Computed values

Q: What does GGA-PBEsol give for ZrNbAl (P4/nmm)?
A: The cell volume per atom is 18.9 Å³/atom.

Q: What does PET-OMat-S (machine-learned potential) give for AgBC₄PN₃ (R3m, #160) (under uniaxial strain of +2.4% in the [112̄0] direction)?
A: The cell volume per atom is 20.9 Å³/atom.

Q: What does r²SCAN+rVV10 give for 6R-PbI₂?
A: The cell volume per atom is 42.8 Å³/atom.
Experimentally, PbI2 (R-3m) has a volume of 41.84 Å³/atom (diffraction).

Task: estimate the r²SCAN result for YCo₂B₂ (I4/mmm, #139).
Answer: cell volume per atom 11.8 Å³/atom
Experiment gives it a volume of 11.84 Å³/atom (diffraction).

Task: estimate the r²SCAN+U+rVV10 result for NaTlV₂Cl₈ (R3̄, #148).
Answer: cell volume per atom 26.6 Å³/atom

Q: What does r²SCAN+rVV10 give for C₁₄H₁₀N₄O₃ (P1̄, #2)?
A: The cell volume per atom is 9.4 Å³/atom.

Task: estimate the r²SCAN result for Sr₂Zn₅Al (Cmcm, #63).
Answer: cell volume per atom 21.9 Å³/atom

Q: What does r²SCAN give for Ca₂Ir₃In₅ (Cmc2₁, #36)?
A: The cell volume per atom is 21.5 Å³/atom.

Task: estimate the GGA-PBEsol result for ScIn₃GaN₅ (R3m, #160) ((0001) plane strained biaxially by -1.5%).
Answer: cell volume per atom 14.1 Å³/atom

Q: What does AM05 give for Mg₂CdHgZn₂Te₆ (P2, #3)?
A: The cell volume per atom is 28.6 Å³/atom.

Q: What does r²SCAN give for Zr₂CuGa₃ (Cm, #8)?
A: The cell volume per atom is 16.8 Å³/atom.

Q: What does N12 give for Pb₅Sb₂OTe (P4/mmm, #123)?
A: The cell volume per atom is 29.7 Å³/atom.